[r2SCAN+rVV10] CdSnBr4 (C2/m, #12): calculated band gap = 2.41 eV
[HSEsol] ScAu (Pm-3m, #221), (110) slab, 14.2 Å slab: calculated band gap = 0.00 eV; vs experiment: bulk ScAu (CsCl type, Pm-3m): band gap 0 eV (a metal, no gap)
[HSE] CuAlSe2 (R3m): calculated band gap = 0.22 eV; vs experiment: CuAlSe2 (chalcopyrite, I-42d): band gap 2.7 eV (298 K)
[r²SCAN] Cu16ZnFe7Sn8Se32 (I-42m): calculated band gap = 0.32 eV
[r²SCAN] CaPbF6 (R-3, #148): calculated band gap = 3.31 eV
[B3PW91] Sc2SnGeO5 (P3m1): calculated band gap = 0.87 eV
[HSE] CaOsFeP2 (I-4m2, #119): calculated band gap = 0.00 eV
[HSE] alpha-Cs3Sb2Cl9 (P-3m1, #164): calculated band gap = 3.05 eV; vs experiment: optical gap 2.96 eV (powder, absorption edge)
[HSE] C11H12ClFN2O2 (P-1): calculated band gap = 3.89 eV
[r2SCAN+rVV10] C24H28N4O4 (P-1, #2): calculated band gap = 2.81 eV
[HSE] Ga3AlSbP3 (Pm, #6): calculated band gap = 0.99 eV
[r²SCAN] ZnGa2GeN4 (I-42m, #121): calculated band gap = 2.09 eV; vs experiment: ZnGa2GeN4 (alloy, P63mc): band gap 3.02 eV
[r²SCAN] C14 Laves phase ScTc2 (P63/mmc), (10-10) surface, 9.0 Å film: calculated band gap = 0.00 eV; vs experiment: bulk ScTc2 (P63/mmc): band gap 0 eV (a metal, no gap)
[r2SCAN+D4] TiSe5 (Cmcm): calculated band gap = 0.00 eV
[r2SCAN+rVV10] Ag2TeSe2 (C2/m, #12): calculated band gap = 0.00 eV
[HSE] GaC2H6TeI (P1, #1): calculated band gap = 2.08 eV
[HSE] P4O9 (R-3c, #167): calculated band gap = 6.92 eV
[B3LYP] YbLu3O4Cl4 (Pm, #6) (remark: 4f levels left out): calculated band gap = 6.40 eV
[DD-r2SCANH] KMgSb (P63/mmc, #194): calculated band gap = 1.99 eV
[GGA-PBEsol] CoNiCuSn2 (P3m1, #156), -1% equibiaxial strain in (11-20): calculated band gap = 0.00 eV
[HSE] C11H11NO4 (P21): calculated band gap = 5.35 eV
[GGA-PBEsol] NaSr3Sb2H (Immm), (100) surface, 4.7 Å film: calculated band gap = 1.01 eV
[B1WC] zinc blende InSb, at a pressure of 3 GPa: calculated band gap = 0.70 eV; vs experiment: InSb (sphalerite, F-43m) at ambient pressure: band gap 0.17 eV (300 K, direct)
[r²SCAN] RaSr2(O2)3 (P-1, #2): calculated band gap = 3.47 eV
[optB86b-vdW] beta-MoB2, at a pressure of 5 GPa: calculated band gap = 0.00 eV; vs experiment: MoB2 (phase not stated) at ambient pressure: band gap 0 eV (a metal, no gap)
[HSE] Rb3Ho2YS6 (C2/m, #12) (remark: 4f levels left out): calculated band gap = 3.23 eV
[LC-ωPBE+SOC] Cu2InAlO4 (C2/m): calculated band gap = 7.90 eV
[r²SCAN] AuZnSn2 (R3m, #160): calculated band gap = 0.00 eV
[TASK] Ca5(BO3)3F (Cm), on the r2SCAN structure: calculated band gap = 6.79 eV
[B1WC] HfZr2S5Te (P1, #1), ordered P1 structure with 44% unlike-atom pairs: calculated band gap = 1.49 eV
[LDA] KMg4Sb3 (P4/mmm, #123): calculated band gap = 0.53 eV
[HSE] Na2RuNbO6 (P21/c): calculated band gap = 1.18 eV